{"compound": "SrBi3", "space_group": "Pm-3m", "method": "r2SCAN+rVV10", "scattering efficiency of the most intense Raman band [×10⁻⁹ per cm per sr]": 0, "differential Raman cross section per unit volume summed over all lines [×10⁻⁹ per cm per sr]": 0}
{"compound": "CuAlW2O8", "space_group": "C2/c", "method": "HSEsol", "ΘD (elastic) [K]": 467.1}
{"compound": "LaHPo", "space_group": "P-6m2", "system": "V_H defect", "method": "DD-RSH-CAM", "E(0/+) - E_VBM [eV]": 1.57, "E_CBM - E(0/+) [eV]": 0.74}
{"compound": "SrSn3Se4", "space_group": "Cmmm", "system": "(010) surface, ending in half a plane of Sn2Se2 over SrSnSe2", "method": "r2SCAN+rVV10", "Δz of surface Sn (positive away from the slab center) [Å]": -0.45, "Δz of surface Se (positive away from the slab center) [Å]": -0.06}
{"compound": "delafossite silver indium oxide", "space_group": "R-3m", "method": "r2SCANh", "E_form [eV atom⁻¹]": -1.2}
{"compound": "K3CeAc2Se6", "space_group": "C2/m", "method": "r2SCAN+rVV10", "magnetization M [μB per atom]": 0.1}
{"compound": "CoIn3", "space_group": "P42/mnm", "system": "biaxial ε∥ = +0.8%, (100) plane", "method": "LDA", "DOS near EF (about ±0.4 eV) [states/eV per atom]": 0.487}
{"compound": "palmierite-type strontium orthovanadate", "system": "p-type conduction", "method": "HSE06 with spin–orbit coupling", "600 K Seebeck coefficient when doped to 1e+18 carriers per cubic centimeter [uV/K]": 811, "600 K Seebeck coefficient when doped to 1e+19 carriers per cubic centimeter [uV/K]": 613, "600 K Seebeck coefficient when doped to 1e+20 carriers per cubic centimeter [uV/K]": 414, "600 K Seebeck coefficient when doped to 1e+21 carriers per cubic centimeter [uV/K]": 218}
{"compound": "Ti6CrGa5", "space_group": "Immm", "method": "r²SCAN", "plasma frequency [eV]": 2.20, "root mean square (RMS) electron velocity on the Fermi surface [×10⁵ m/s]": 2.34, "interconnect figure of merit ρλ [×10⁻¹⁶ Ω m²]": 26.1, "smallest principal plasma frequency [eV]": 1.85, "highest plasma frequency ωp in any direction [eV]": 2.47, "ρ0λ along the best axis [×10⁻¹⁶ Ω m²]": 21.3}
{"compound": "alpha-bismuth orthoniobate", "system": "O 1s, reference: IrO2, in space group 136", "method": "r²SCAN", "binding energy EB (E_VBM = 0) [eV]": 527.83, "core-level shift [eV]": -2.17, "initial-state contribution to the binding energy shift [eV]": -3.23, "core-hole screening contribution to the binding energy shift [eV]": 1.06}
{"compound": "half-Heusler TaPtGa", "method": "r²SCAN", "calculated lowest direct bandgap [eV]": 1.27, "calculated Eg (with SOC) [eV]": 1.10}
{"compound": "HfTi2SSe5", "space_group": "P3m1", "method": "vdW-DF-cx", "DOS near EF (about ±0.2 eV) [states/eV per atom]": 0.225}
{"compound": "La6SnGe2Te3", "space_group": "C2/m", "method": "r2SCAN+rVV10", "Fermi-level density of states g(EF) in the presence of SOC [per eV per atom]": 0.11}
{"compound": "amorphous Se0.45As0.35S0.2", "method": "r²SCAN", "remark": "a learned potential made the glass", "low-frequency dielectric constant": 10.819}
{"compound": "Ra2Cu2VF12", "space_group": "P-1", "method": "r2SCAN+U", "VBM offset between the two spin channels [eV]": 0.89, "opposite-spin conduction band edge above the CBM [eV]": 0.75}
{"compound": "tetragonal W5Si3(110) on a tetragonal W2B(211) substrate", "method": "r2SCAN+rVV10", "ideal work of separation (W_sep) [J m⁻²]": 5.09, "minimum distance across the interface d_min [Å]": 2.08, "work function difference (W5Si3 minus W2B) [eV]": -0.190}
{"compound": "LaNiAuSi2", "space_group": "I-4m2", "method": "r²SCAN", "free-carrier plasma energy without interband screening [eV]": 4.87, "minimum unscreened plasma energy over polarizations [eV]": 4.42, "ħω of the lowest plasmon [eV]": 14.78, "fraction of incident sunlight absorbed by an opaque specimen [%]": 47, "visible transmittance T_vis at a film thickness of 10 nm [%]": 29, "bandwidth of hyperbolic dispersion [eV]": 0.00}
{"compound": "SrCaSb2O4Cl2", "space_group": "Amm2", "method": "HSE", "calculated VBM–CBM gap [eV]": 4.2}
{"compound": "Cs2HfF6", "space_group": "Fm-3m", "method": "PET-MAD-S 1.6 (machine-learned potential)", "E_form [eV atom⁻¹]": -3.7}
{"compound": "CaIrSn3", "space_group": "I4mm", "method": "r²SCAN", "product of resistivity and electron mean free path along the c direction [10⁻¹⁶ Ω m²]": 16.33}
{"compound": "ZrS2 (zirconium disulphide)", "space_group": "P63mc", "method": "MACE-MPA-0+D3(BJ) (machine-learned potential)", "remark": "without LO-TO splitting", "highest phonon wavenumber at q = 0 (without LO–TO splitting) [cm-1]": 322, "lab value": "ZrS2 (1T trigonal (phase I), P-3m1): highest zone-centre phonon 332.7 cm⁻¹ (powder, Raman scattering)"}
{"compound": "stoiberite (Cu5V2O10)", "system": "(10-2) face, terminated by 0.5 O (out of 2 O) over Cu (out of Cu2O), half a layer of O, Cu, O, half a layer of O, CuO (out of Cu2O), 1.5 O (out of 2 O) and VO", "method": "r²SCAN", "sphere-integrated magnetic moment of the topmost copper atoms [μ_B]": 0.49}
{"compound": "In5Bi3", "space_group": "I4/mcm", "method": "r2SCAN+rVV10", "L*": 93, "CIELAB a* (+ red, − green)": 0.00, "colour coordinate b*": 1, "CIE 1976 a,b chroma": 1}
{"compound": "Ba2CaBiO6", "space_group": "R-3", "method": "HSE", "maximum absolute site-projected moment within O spheres [μ_B]": 0.17}
{"compound": "tetragonal NbTe4(100) on a monoclinic ZrO2(11-1) substrate", "method": "r2SCAN+rVV10", "remark": "this method failed a lab check: work of separation", "ideal work of separation (W_sep) [J m⁻²]": 0.42}
{"compound": "Nb3AuGa2", "space_group": "Cmmm", "method": "r²SCAN", "mean Bader charge on niobium atoms [e]": 0.73, "mean Bader charge on gold atoms [e]": -1.41, "mean Bader charge on gallium atoms [e]": -0.39}
{"compound": "Ba2CuAu3Al4", "space_group": "P-4m2", "method": "r²SCAN", "interband contribution to ε2 at 3 eV": 6.5, "interband contribution to ε2 at 5 eV": 6.0}
{"compound": "Pb5Se5O", "space_group": "C2/m", "method": "GGA-PBEsol", "atomic volume [Å3/atom]": 27}
{"compound": "tetragonal WO3(001) on a fergusonite NdNbO4(010) substrate", "method": "r2SCAN+rVV10", "ideal work of separation (W_sep) [J m⁻²]": 0.549, "minimum distance across the interface d_min [Å]": 2.49, "interfacial dipole shift [eV]": -0.925}
{"compound": "MgV4Sb2(PO4)6", "space_group": "C2", "method": "r2SCAN+U", "3p orbital population per P atom (occupied states)": 1.0, "occupied P 3p band center relative to the valence band maximum [eV]": -7.93, "2p orbital population per O atom (occupied states)": 5.0, "occupied O 2p band center relative to the valence band maximum [eV]": -5.83}
{"compound": "Y8ZnIn3", "space_group": "P63mc", "method": "r²SCAN", "electric field gradient Vzz at Zn [×10²¹ V/m²]": 2.60, "ηQ(Zn)": 0.00, "magnitude of e²qQ/h at the Zn site [MHz]": 7.66, "highest Zn NQR frequency [MHz]": 2.30, "electric field gradient Vzz at In [×10²¹ V/m²]": -3.31, "ηQ(In)": 0.81}
{"compound": "ScO (scandium(II) oxide)", "space_group": "P63/m", "method": "r²SCAN", "magnitude of e²qQ/h at the O site [MHz]": 0.776, "highest O NQR frequency [MHz]": 0.229}